First-principles data

Compound  Symmetry  System  Theory  Remark  Result  measured
Zr3GeO8  I-42m  shear strain of +1.2% between the [001] and [110] directions  rigid-ion Morse (force field)  -  elastic strain energy -0.624 meV/atom; shear stress τ -1.302 GPa  -
OsOBr2  Immm  -  r2SCAN+rVV10 shifted to the HSE06 gap  -  static index of refraction (electronic only) 3.96; high-frequency relative permittivity 15.7; birefringence in the long-wavelength limit 3.552; birefringence at 589 nm 1.918; E_onset (direct absorption, α = 1/μm) 1.79 eV  -
beryllium fluoride (10-10)/monoclinic hafnium oxide (10-1)  -  -  r2SCAN+rVV10  -  closest atomic contact across the interface 1.57 Å  -
Mo2ScAgO8  P-3m1  -  r2SCAN shifted to the HSE06 gap  -  E_onset (direct absorption, α = 1/μm) 4.50 eV; computed offset of the absorption onset above the band gap 0.04 eV; E_onset (direct absorption, α = 10/μm) 4.68 eV; 589 nm absorption coefficient due to k-conserving transitions 0.00 per μm; η_max of an ideal 0.5 μm thick solar cell (direct transitions only) 0.0 %  -
FeGeB2O6  P-1  -  r2SCAN+U  -  E_above_hull 0.0 meV/atom; crystallographic density D_x 4.56 g/cm^3  -
GaN  P63mc  H migration by the interstitial mechanism, wurtzite, charge +1  DFT (r2SCAN)  -  2D migration barrier in the (0 0 1) plane 1.02 eV; upper bound for the barrier height of long-range 3-D migration 1.15 eV  -
cubic cadmium selenide (110) grown on cadmium tin arsenide (110)  -  -  hybrid DFT (HSE06)  not checked against measurements  valence band step from the substrate to the film -0.89 eV; conduction band step from the substrate to the film 0.31 eV  -
Zr8C4S  P-4m2  -  SevenNet-l3i5 (machine-learned potential)  -  atomic volume 17.1 Å^3/atom  -
NdTe  Fm-3m  -  r2SCAN+rVV10  -  width of the energy window where the principal components of Re ε differ in sign 0.00 eV; chroma in the L*a*b* color space 27; lightness L* 50; color coordinate a* 24; b* 12; minimum plasma energy over polarizations 5.82 eV  -
TaI2Br3  Pmmn  -  r2SCAN+rVV10  -  mean Bader atomic volume of tantalum 14.6 Å^3; mean Bader atomic volume of iodine 50.9 Å^3; mean Bader atomic volume of bromine 40.9 Å^3  -
HfSiS (001)/cubic hafnium oxide (110)  -  -  r2SCAN+rVV10  -  closest atomic contact across the interface 2.72 Å; interface dipole 0.119 eV  -
RhCeAs  Pnma  -  BLYP  -  K_0 86 GPa  bulk modulus = 70 GPa (250 K, synchrotron powder XRD in a diamond anvil cell to 2.5 GPa)